formula	space group	case	functional	remark	result	experiment
Sc2Ir3Al	Cmmm	-	r2SCAN	metallic, and in good metals electrons carry most of the heat	electronic contribution to the thermal conductivity at 300 K (Wiedemann–Franz law) 150 W/mK; K/G 1.97; longitudinal wave velocity 5.19 km s⁻¹; transverse elastic wave velocity vt 2.86 km s⁻¹; average sound velocity 3.18 km s⁻¹; Debye temperature θD 380 K; amorphous limit of the lattice thermal conductivity 0.98 W/mK	-
TiTa3C4	Pm-3m	-	r2SCAN	-	signed spin polarisation of the current (majority +, minority −) 0.00 %; ħω_p (minimum over directions) 7.21 eV; largest plasma energy ħω_p along any direction 7.21 eV; resistivity scaling figure of merit ρ0 × λ 8.3 10⁻¹⁶ Ω m²; ρλ figure of merit along the optimum axis 8.3 10⁻¹⁶ Ω m²; resistivity × electron MFP, worst axis 8.3 10⁻¹⁶ Ω m²	-
Y2SnAs	Cmcm	-	r2SCAN+rVV10	-	Y 4d electron count per atom (filled states) 2.0; Sn 5s electron count per atom (filled states) 1.3; centroid of the occupied Sn 5s PDOS (EF = 0) -7.66 eV; Sn 5p electron count per atom (filled states) 2.9; centroid of the occupied Sn 5p PDOS (EF = 0) -2.45 eV; As 4s electron count per atom (filled states) 1.5	-
TaPdTe4	Cm, monoclinic	-	HSE06	-	calculated band-gap energy 0.00 eV	-
BaMgTe2	Cmcm, orthorhombic	-	r2SCAN	-	calculated band-gap energy 1.81 eV	-
sodium metastannate (Na2SnO3)	C2/c, monoclinic	600 K	r2SCAN	-	median phonon mean free path for heat conduction 12 nm; median phonon group velocity (heat-carrying modes) 3.4 km s⁻¹; median lifetime of heat-carrying phonons 3.3 ps	-
ordered Zr0.5Ti0.5O2	P21/c, monoclinic	-	r2SCAN	has imaginary modes; without LO-TO splitting	maximum zone-center phonon frequency (no LO-TO splitting) 795 cm-1	Zr0.5Ti0.5O2 (alloy, Pbcn): highest zone-centre phonon 799 cm⁻¹ (Raman spectroscopy)
Zn3Sb4O6F6	I-43m, cubic	negative charge carriers (e⁻)	r2SCAN + spin-orbit coupling	-	thermoelectric power (TEP) at 300 K with doping of 1e+18 per cubic centimetre -485 μV/K; thermoelectric power (TEP) at 300 K with doping of 1e+19 per cubic centimetre -289 μV/K; thermoelectric power (TEP) at 300 K with doping of 1e+20 per cubic centimetre -117 μV/K; thermoelectric power (TEP) at 300 K with doping of 1e+21 per cubic centimetre -29 μV/K	-